Computed values

Crystal	Symmetry	System	Theory	Remark	Result	experiment
CsBiGeS4	P21/c	-	r²SCAN+rVV10	-	DOS-weighted average of E − E_VBM over occupied Ge 4s states -9.74 eV; number of 4p electrons per germanium atom in filled states 2.2; number of 3p electrons per sulfur atom in filled states 4.7; DOS-weighted average of E − E_VBM over occupied S 3p states -1.79 eV	-
Ag2GeO3	P212121	-	r²SCAN	-	bulk modulus of elasticity 86.8 GPa	-
kesterite-type copper zinc germanium sulfide	-	-	HSE06, of the electrons alone, at long wavelengths	-	Δn 0.004; index of refraction 2.545	refractive index = 2.65 (at 886 nm, variable-angle spectroscopic ellipsometry)
La2ZnPtO6	P21/c	-	r²SCAN	-	wavenumber of the most intense infrared band 395 cm-1; intensity of the strongest IR band 1040 km/mol; combined IR intensity of all vibrational modes 7619 km/mol; highest polar LO phonon frequency 639 cm-1	-
Ta2AlSe2	R-3m	-	rev-vdW-DF2	-	density of states within about 0.2 eV of the Fermi energy 0.467 states/eV per atom	-
potassium magnesium palladium chloride (KMgPdCl6)	C2, no. 5	-	r²SCAN+rVV10	-	magnetic moment per atom 0.00 μB/atom	-
Pd3Zn2Al	Cmmm	on the lattice of Cu3Zn2Al	PBEsol	-	min. optical phonon freq. at Γ (imag. as negative) 69.76 cm-1	-
monoclinic Y2SiO5(20-1) deposited on hexagonal MoSe2(0001)	-	-	r²SCAN+rVV10 with HSE06 band edges	-	valence band step from MoSe2 to Y2SiO5 -1.84 eV; conduction band step from MoSe2 to Y2SiO5 3.32 eV	-
cubic TaC(100)/6H SiC(10-10) Schottky contact	-	-	r²SCAN+rVV10 with HSE06 band edges	this method failed a lab check: a barrier's change between two metals on one substrate	n-type Schottky barrier 1.59 eV; p-type Schottky barrier 1.32 eV	-
gallium telluride (Ga3Te2)	P-3m1, no. 164	-	r²SCAN+rVV10	-	density 5.39 g/cm^3; E_compound − E_competing phases 23 meV per atom; cohesion energy 3.13 eV per atom; density of states at the Fermi level 0.05 per eV per atom	-
ClLa3O8Si2	C2/c, no. 15	-	r²SCAN	-	root mean square displacement (RMSD) of La along the crystallographic a axis at 298 K 0.079 Å; r.m.s. amplitude of vibration of lanthanum parallel to the b axis at 298 K 0.077 Å; La c-axis RMS displacement at 298 K 0.072 Å; root mean square displacement (RMSD) of Si along the crystallographic a axis at 298 K 0.075 Å; r.m.s. amplitude of vibration of silicon parallel to the b axis at 298 K 0.068 Å; Si c-axis RMS displacement at 298 K 0.065 Å	-
GeS2	P42/nmc	S on Ge's site	r²SCAN+rVV10 with HSE06 band edges	-	luminescence band width at 300 K for capture of a hole by the defect with charge -1 0.38 eV	-
Ga0.491Al0.509As	F-43m	random alloy	r²SCAN	-	mixing energy 3.3 meV per atom; Ω (regular solution model) 0.026 eV per shared site; density 4.47 g/cm^3; volume in excess of the Vegard's law prediction 0.0 %	-
Co-Ru-Al compound CoRu2Al3	P4/mmm, no. 123	-	r²SCAN	-	fractional change in magnetic moment per fractional change in volume 6.41; bulk modulus of elasticity 197 GPa	-
calcium aluminum hafnium oxide (Ca2Al2Hf2O9)	Pbcn, no. 60	Si at the Al position	DD-RSH-CAM	further charges may be stable	transition level (-/+) above Ev 7.54 eV; transition level (-/+) below Ec 0.96 eV	-
Pt-Cu-Zn compound PtCu5Zn6	Cmmm, no. 65	-	r²SCAN	-	absorption cross section per unit volume of a small sphere in water from 400 to 700 nm 27 μm²/μm³; absorption cross section per unit volume of a small sphere in water from 700 to 1350 nm 0.94 μm²/μm³	-
Dy-Ni-Hg compound Dy4NiHg	F-43m, no. 216	-	PBEsol+DMFT at 600 K with a fixed double counting	4f levels left out	magnetic-ion share of the DMFT DOS at the gap edge where that share is smaller (0 if gapless or if a wide band sets the gap) 0.00 %	-
Rb3Mo2Br9	P63/mmc	-	r²SCAN+U+rVV10 and HSE06	-	ε∞ 3.41; lattice contribution to the permittivity ε_latt 3.25; index of refraction 1.85; Δn 0.078; optical reflectivity at photon energies below Eg 0.089; electronic polarizability 47.6 Å³ per formula unit	-
La-Al compound LaAl	Cmcm, no. 63	-	r²SCAN+D4	-	V/N 26.3 Å³/atom	-
copper(I) perrhenate	I-4, no. 82	-	HSE06	-	calculated band gap 2.73 eV	-
sodium europium oxide (NaEuO2)	C2/c, no. 15	-	r²SCAN	-	mean Na Bader volume 8.6 Å^3; mean Eu Bader volume 15.4 Å^3; mean O Bader volume 16.8 Å^3	-
PbI4	I-42m	-	PBEsol+D3(BJ)	-	V/N 38.9 Å³/atom	-
strontium aluminum germanide (Sr3Al3Ge2)	Cmcm, no. 63	-	r²SCAN	-	mean Sr Bader volume 21.4 Å^3; mean Al Bader volume 23.7 Å^3; mean Ge Bader volume 39.3 Å^3	-
C6H6MnN4S2	P21/c	-	r²SCAN+rVV10	-	magnetic moment per atom 0.00 μB/atom	-
Ca-Y-Mg compound CaYMg2	P4/mmm, no. 123	-	r²SCAN	-	bandwidth of hyperbolic dispersion 0.00 eV; mean imaginary dielectric constant ε₂ due to interband transitions at wavelengths of 800 to 2500 nm 26	-
radium zirconium nitride (RaZrN2)	P4/nmm, no. 129	-	r²SCAN	-	Bader partial charge averaged over Ra sites 1.42 e; Bader partial charge averaged over Zr sites 2.21 e; Bader partial charge averaged over N sites -1.82 e	-
LaCuGa3	I4mm	(101) surface, ending in half a plane of La over Ga and Ga	r²SCAN	-	WF 3.13 eV	-
molybdenum(VI) oxide	Pna21, no. 33	-	r²SCAN	-	NLO coefficient d_powder 4.68 pm/V; largest nonlinear optical coefficient d with fundamental and second harmonic polarised in the same direction 11.4 pm/V; Miller's delta 0.059 pm/V	-
indium titanium selenide (InTi3Se6)	R-3, no. 148	-	r²SCAN+rVV10	-	nearest-neighbour bond length d(Ti–Se) 2.55 Å; nearest-neighbour bond length d(In–Se) 3.12 Å	-
tantalum cobalt silicide (TaCoSi)	F-43m, no. 216	-	r²SCAN	-	Hill shear modulus 124.8 GPa; polycrystalline Young's modulus (Hill) 314.9 GPa; total energy with respect to the Pnma structure 62.18 meV per atom; νH 0.261; longitudinal wave velocity of the polycrystalline aggregate 6.163 km/s	-
titanium aluminum boride (Ti2AlB2)	Cmmm, no. 65	-	r²SCAN	-	Im ε_inter at ħω = 3 eV 19; Im ε_inter at ħω = 5 eV 8.6	-
CuIn	P63/mmc	-	PBEsol	doubtful	density of states within about 0.4 eV of the Fermi energy 0.384 states/eV per atom	-